Crystal & Space group & Theory & K$_0$ [GPa] & experiment \\
\hline
TiBe$_{12}$ & I4/mmm & LAK & 130 & bulk modulus = 117 GPa \\
CaNiAl$_9$ & P6$_3$/mmc & DFT (r2SCAN) & 80 & - \\
L12 ScGa3 & Pm-3m & DFT (r2SCAN) & 83 & - \\
Cu$_2$Ge & Pnma & DFT (r2SCAN) & 107 & - \\
half-Heusler MgNiSb & - & DFT-PBEsol & 93 & - \\
CaInF$_5$ & C2/c & DFT (r2SCAN) & 101 & - \\
CaW$_6$O$_{12}$ & R-3 & DFT (r2SCAN) & 114 & - \\
Ta$_3$SiTe$_6$ & Pnma & r2SCAN+rVV10 & 41 & - \\
Sc$_3$ZrO & R3m & DFT (r2SCAN) & 89 & - \\
Fe5Pt3 & Cmmm & DFT (r2SCAN) & 201 & - \\
AgInTeSe & R3m & r2SCAN+rVV10 & 48 & - \\
La$_2$Te$_3$ & Pnma & r2SCAN+rVV10 & 52 & - \\